Computed values

At the SevenNet-l3i5 (machine-learned potential) level, rock salt tantalum monocarbide (Fm3̄m, No. 225) (+1% biaxial strain in the (001) plane) (remark: without LO-TO splitting) shows a highest-frequency Γ mode without LO–TO splitting of 512 1/cm.

According to LAK, GaBP₂ (P4̄m2, No. 115) (remark: without LO-TO splitting) has a highest-frequency Γ mode without LO–TO splitting of 694 1/cm.

At the PBEsol level, LaAu₂B₂ (I4/mmm, No. 139) (remark: without LO-TO splitting) shows a highest-frequency Γ mode without LO–TO splitting of 830 1/cm.

According to PBEsol, CaRh2Ge2 (I4/mmm) (remark: without LO-TO splitting) has a highest-frequency Γ mode without LO–TO splitting of 271 1/cm.

At the PBEsol level, GaAl₂NP₂ (P3m1, No. 156) (-2.25% biaxial strain in the (0001) plane) (remark: without LO-TO splitting) shows a highest-frequency Γ mode without LO–TO splitting of 580 1/cm.

According to PBEsol, HfWAlC (P6̄m2, No. 187) (remark: without LO-TO splitting) has a highest-frequency Γ mode without LO–TO splitting of 674 1/cm.

According to PET-OMAD-S (machine-learned potential), rock salt strontia (at 6 GPa) (remark: without LO-TO splitting) has a highest-frequency Γ mode without LO–TO splitting of 231 1/cm. As measured, SrO (Fm-3m) at ambient pressure has a highest zone-centre phonon of 224.2 cm⁻¹ (TO mode).

At the r²SCAN level, HfMoSi (P3m1) (remark: without LO-TO splitting) shows a highest-frequency Γ mode without LO–TO splitting of 428 1/cm.